strontium iodide (SrI2) (Fm-3m)
functional: GW (G₀W₀@LDA)
computed Eg^dir: 4.707 eV

Zn2SSe (P-4m2)
functional: DFT-LDA
computed Eg^dir: 1.445 eV

Pb2SbTaO6 (Fm-3m)
functional: GGA-PBE
remark: doubtful: the gap is so narrow that the bands may be crossed or inverted
computed Eg^dir: 0.334 eV

sodium oxide (Na2O) (Fm-3m), at 5 gigapascals
functional: r²SCAN
computed Eg^dir: 2.926 eV

demicheleite-(Br) (BiSBr), ε_biax = -4.5% in the (100) plane
functional: HSE06@PBE
computed Eg^dir: 2.700 eV
observed: BiSBr (Pnma): smallest direct gap 1.97 eV (nanostructure, diffuse reflectance)

BN, sheet
functional: rev-vdW-DF2
computed Eg^dir: 4.690 eV

CuPt-ordered Ga2PAs, ε_biax = +2.25% in the (0001) plane
functional: GLLB-SC
computed Eg^dir: 1.032 eV
observed: GaP0.5As0.5 (alloy, F-43m): smallest direct gap 2.04 eV (polycrystal, 1e+17 carriers per cm³, 300 K, electroreflectance)

lonsdaleite Si, ε_biax = -3% in the (10-10) plane
functional: r²SCAN
remark: doubtful: the gap is so narrow that the bands may be crossed or inverted
computed Eg^dir: 0.851 eV
observed: unstrained Si (Fd-3m): smallest direct gap 3.5 eV (approximate value)

cubic BaZrO3, biaxially strained by +2% in the (110) plane, cell otherwise fixed
functional: PBE0
computed Eg^dir: 5.499 eV
observed: unstrained BaZrO3 (cubic perovskite, Pm-3m): smallest direct gap 5.3 eV (Gamma-Gamma)

BaAlGeH (P3m1)
functional: r²SCAN0
computed Eg^dir: 2.542 eV

BiPO4 (Cmcm), ε_biax = +1.5% in the (010) plane
functional: mBJ
computed Eg^dir: 5.434 eV

Pb2MgSSe2 (Immm), ε_biax = +1% in the (010) plane
functional: PBE0@PBE
computed Eg^dir: 2.105 eV